{"compound": "Ag(C4H4N2)(NO2)", "space_group": "C2/c", "method": "r2SCAN with spin–orbit coupling", "Seebeck coefficient α (undoped, direction of maximum σ, T = 900 K) [uV/K]": 115, "S (undoped, second-best conducting axis, 900 K) [uV/K]": -824, "S (undoped, third-best conducting axis, 900 K) [uV/K]": -766}
{"compound": "Hf8C5N3", "space_group": "R-3m", "method": "DFT-r2SCAN", "electric field gradient V_zz at N [×10²¹ V/m²]": 0.42, "electric field gradient asymmetry η at the nitrogen nucleus": 0.41, "magnitude of C_Q(N) [MHz]": 0.209, "frequency of the uppermost N NQR line [MHz]": 0.178}
{"compound": "V2RuRh", "space_group": "Amm2", "method": "DFT-r2SCAN", "magnetic ordering (Curie) temperature [K]": 89, "T_MFA [K]": 122, "Weiss temperature θ_W [K]": -17}
{"compound": "Bi3GaS6", "space_group": "Cmc21", "system": "S_Ga defect, at the allowed chemical potentials that minimize its formation energy", "method": "r2SCAN+rVV10 with HSE06 band edges", "defect formation energy of the +3 charge state for E_F at the valence band edge [eV]": -1.83, "defect formation energy of the +1 charge state for E_F at the valence band edge [eV]": 0.10, "defect formation energy of the 0 charge state for E_F at the valence band edge [eV]": 1.37, "defect formation energy of the -1 charge state for E_F at the valence band edge [eV]": 2.28}
{"compound": "MnPt7Sb2", "space_group": "I4/mmm", "method": "DFT-r2SCAN", "electron occupation of the 5p subshell per antimony atom": 3.2, "occupied Sb 5p band center relative to the Fermi level [eV]": -4.87}
{"compound": "tetragonal chalcocite (Cu2S)", "method": "DFT-r2SCAN", "DOS effective mass m_d* of the conduction band [mₑ]": 0.29, "conduction band effective density of states N_c at 300 K [cm^-3]": 3.9e+18, "gap to the next-higher conduction band [eV]": 0.21, "effective hole mass [mₑ]": 1.8, "density-of-states mass m_d* for holes [mₑ]": 3.9, "effective density of states for holes at T = 300 K [cm^-3]": 1.9e+20, "experiment": "Cu2S (γ): hole mass = 3 m_e (optical)"}
{"compound": "FeSn2(CN)6", "space_group": "P-3", "method": "r2SCAN+rVV10", "G [GPa]": 17.5, "elastic modulus (E) [GPa]": 42.1, "lateral contraction ratio ν": 0.20, "theoretical density [g/cm³]": 3.25, "bulk modulus −V(∂P/∂V) [GPa]": 21.8, "Ranganathan–Ostoja-Starzewski anisotropy index": 3.3}
{"compound": "LaYAu2Ge2", "space_group": "P3m1", "method": "DFT-r2SCAN", "N(E_F) including spin-orbit coupling [per eV per atom]": 0.15}
{"compound": "Ag4SiO4", "space_group": "P42/n", "system": "N_O defect", "method": "r2SCAN with HSE06 band edges", "remark": "further charges may be stable", "unpaired-spin count for q = 0": 1, "unpaired-spin count for q = -1": 0.00}
{"compound": "Ni2RhPt3", "space_group": "Cmmm", "method": "DFT-r2SCAN", "electron occupation of the 3d subshell per nickel atom": 8.7, "occupied Ni 3d band center relative to the Fermi level [eV]": -2.07, "electron occupation of the 4d subshell per rhodium atom": 8.2, "occupied Rh 4d band center relative to the Fermi level [eV]": -2.73, "electron occupation of the 5d subshell per platinum atom": 8.9, "occupied Pt 5d band center relative to the Fermi level [eV]": -3.70}
{"compound": "Na4LiCe3O8", "space_group": "R-3m", "method": "r2SCAN+U", "partial DOS of Ce 5d states at E_F per eV and Ce atom": 0.011, "partial DOS of Ce 4f states at E_F per eV and Ce atom": 2.68, "partial DOS of O 2p states at E_F per eV and O atom": 0.007}
{"compound": "CdCN2", "space_group": "R-3m", "system": "interstitial H", "method": "DFT-HSE06", "(-/+) defect level above the top of the valence band [eV]": 2.14, "(-/+) defect level below the bottom of the conduction band [eV]": 1.49}
{"compound": "CuAuAl", "space_group": "I4mm", "method": "DFT-r2SCAN", "hyperbolic spectral bandwidth Δ(ħω) [eV]": 0.00, "mean imaginary dielectric constant ε₂ due to interband transitions at wavelengths of 800 to 2500 nm": 16}
{"compound": "AgRuO4", "space_group": "I41/a", "method": "DFT-r2SCAN", "minimum Ru–O interatomic distance [Å]": 1.74, "minimum Ag–O interatomic distance [Å]": 2.42}
{"compound": "CrMn2Pt9", "space_group": "P4/mmm", "method": "DFT-r2SCAN", "net spin moment [μ_B/atom]": 0.00}
{"compound": "Cu6Ge5", "space_group": "C2/c", "method": "DFT-r2SCAN", "ρλ figure of merit along the worst transport axis [×10⁻¹⁶ Ω m²]": 12.4}
{"compound": "diaspore (AlO(OH))", "space_group": "Pnma", "method": "HSEsol", "bulk modulus B [GPa]": 169, "experiment": "bulk modulus = 145.3 GPa (ultrasonics by Haussühl)"}
{"compound": "C26H18N4Ni", "space_group": "Cmc21", "method": "DFT-HSE06", "theoretical minimum direct band gap [eV]": 2.247}
{"compound": "C14H17N3O3", "space_group": "P-1", "method": "r2SCAN+rVV10", "avg. Bader vol. (C) [Å3]": 8.8, "avg. Bader vol. (H) [Å3]": 5.8, "avg. Bader vol. (O) [Å3]": 15.8, "avg. Bader vol. (N) [Å3]": 9.9}
{"compound": "MgHg2Cd2Te5", "space_group": "I-4m2", "system": "mobile holes (h⁺)", "method": "HSE06 with spin–orbit coupling", "thermopower S with 1e+18 carriers/cm³ at 900 K [uV/K]": 485, "thermopower S with 1e+19 carriers/cm³ at 900 K [uV/K]": 414, "thermopower S with 1e+20 carriers/cm³ at 900 K [uV/K]": 225, "thermopower S with 1e+21 carriers/cm³ at 900 K [uV/K]": 76}
{"compound": "CuZnRhO4", "space_group": "Imma", "method": "r2SCAN+U", "electron occupation of the 3d subshell per copper atom": 9.2, "occupied Cu 3d band center relative to the Fermi level [eV]": -3.92, "electron occupation of the 3d subshell per zinc atom": 9.9, "occupied Zn 3d band center relative to the Fermi level [eV]": -5.61, "electron occupation of the 4d subshell per rhodium atom": 7.0, "occupied Rh 4d band center relative to the Fermi level [eV]": -3.18}
{"compound": "CeRu2P2", "space_group": "I4/mmm", "method": "DFT-r2SCAN", "formation energy [eV/atom]": -1.10}
{"compound": "La3NiRh", "space_group": "C2/m", "method": "DFT-r2SCAN", "real part of the relative permittivity at 633 nm": -2.3, "imaginary relative permittivity (2nk) at 633 nm": 20}
{"compound": "Cs2EuNb6Br18", "space_group": "R-3", "method": "PBEsol+U", "remark": "without LO-TO splitting", "highest optical phonon frequency at Γ [cm^-1]": 294}
{"compound": "Sr2PdZn5", "space_group": "P21/m", "system": "Ni_Zn defect (3-fold site), 1 out of 20", "method": "MACE-MPA-0 (machine-learned potential)", "substitutional energy [eV]": 0.55}
{"compound": "alpha-BiAsO4", "method": "r2SCAN+rVV10", "bulk modulus B [GPa]": 100}
{"compound": "SrLaAuTe3", "space_group": "Cmcm", "method": "r2SCAN+rVV10", "m_h* along a [mₑ]": 0.35, "m_h* (∥ c) [mₑ]": 0.79, "m*_h,b [mₑ]": 1.3}
{"compound": "C18H24I2", "space_group": "P-1", "method": "r2SCAN+rVV10", "E_hull [meV/atom]": 66, "cohesive energy per atom [eV/atom]": 4.60, "theoretical density [g/cm³]": 2.19, "SOC-corrected formation energy [eV/atom]": -0.109}
{"compound": "Nb3O2Cl5", "space_group": "Pnnm", "method": "r2SCAN shifted to the HSE06 gap", "refractive index in the long-wavelength limit": 2.45, "ε_∞": 6.00, "refractive index at a wavelength of 589 nm": 2.67, "zero-frequency electronic birefringence Δn(0)": 0.358, "birefringence Δn at 589 nm": 0.316, "threshold energy for direct absorption of 1 per micrometer [eV]": 1.85}
{"compound": "CsRbSe5", "space_group": "Cm", "method": "r2SCAN+rVV10", "G [GPa]": 10.2, "elastic modulus (E) [GPa]": 26.1, "lateral contraction ratio ν": 0.28, "theoretical density [g/cm³]": 4.55, "bulk modulus −V(∂P/∂V) [GPa]": 18.9, "Ranganathan–Ostoja-Starzewski anisotropy index": 1.1}
{"compound": "Sr2CuInO3Te", "space_group": "P4/nmm", "method": "MACE-MPA-0 (machine-learned potential)", "lowest optical phonon frequency at Γ (imaginary shown as negative) [cm^-1]": -94.42}
{"compound": "InGeS3", "space_group": "P-31m", "method": "rVV10", "m_h* (harmonic average over directions) [mₑ]": 0.629, "Voigt–Reuss–Hill shear modulus [GPa]": 24.74, "isotropic Young's modulus in the Voigt–Reuss–Hill (VRH) scheme [GPa]": 63.15, "C11 [GPa]": 97.49, "C12 [GPa]": 35.67}